Calculated properties

Within HSE06, Pd3Ni2 (C2/c) is found to have a theoretical band-gap energy of 0.0 eV. Ga3CuAs2Se2 (P-4m2) (same cell size and shape as CuAl3As2Se2) was studied in HSE06, where its theoretical band-gap energy equals 1.0 eV. Cd2UF8 (I-42m) was studied in HSE06, where its theoretical band-gap energy equals 3.3 eV. MgPd5Al4 (P4/mmm) (-2% biaxial strain in the (100) plane) was studied in r²SCAN, where its theoretical band-gap energy equals 0.0 eV. A thin (100)-oriented layer of AlGaZn2La (approximately 10 Å in thickness, {100}-oriented in the parent tetragonal frame, indium in place of the outermost aluminum) was studied in r²SCAN, where its theoretical band-gap energy equals 0.0 eV. Within r²SCAN, the (10-10) surface of BaY3Ru (P63/mmc) (13.4 Å film) is found to have a theoretical band-gap energy of 0.0 eV. Within HSE06, SrYAgTe3 (P21/m) is found to have a theoretical band-gap energy of 1.2 eV. Within GGA-PBEsol, Zn3HgSeS3 (Pmm2) is found to have a theoretical band-gap energy of 1.0 eV. rutile-type nickelous fluoride was studied in HSE06, where its theoretical band-gap energy equals 6.0 eV. In experiments on it, the band gap is 9.0 eV. Zr2NbMoS8 (Imm2) was studied in r2SCAN+D3(BJ)-ATM, where its theoretical band-gap energy equals 0.0 eV. Within HSE06, wurtzite AlN (P63mc) is found to have a theoretical band-gap energy of 5.6 eV. In the lab, AlN (P63mc) shows a band gap of 6.1 eV. Within HSE06, RuFeP8 (C2) is found to have a theoretical band-gap energy of 1.8 eV. CaSi6N8 (Imm2) was studied in HSE06, where its theoretical band-gap energy equals 4.4 eV. Within vdW-DF-cx, zinc-blende cadmium(II) selenide is found to have a theoretical band-gap energy of 0.5 eV. Experimentally, CdSe (F-43m) has a band gap of 1.7 eV (sphalerite, 300 K, direct). CaBaSeTe (Cm) was studied in HSE06, where its theoretical band-gap energy equals 2.4 eV. holmium ferrite (HoFeO3) (Pnma) was studied in r2SCAN+D4 (remark: 4f levels left out), where its theoretical band-gap energy equals 1.6 eV. In the lab, it shows a band gap of 2.07 eV (orthorhombic GdFeO3-type perovskite, powder, 300 K, UV-Vis-NIR absorption).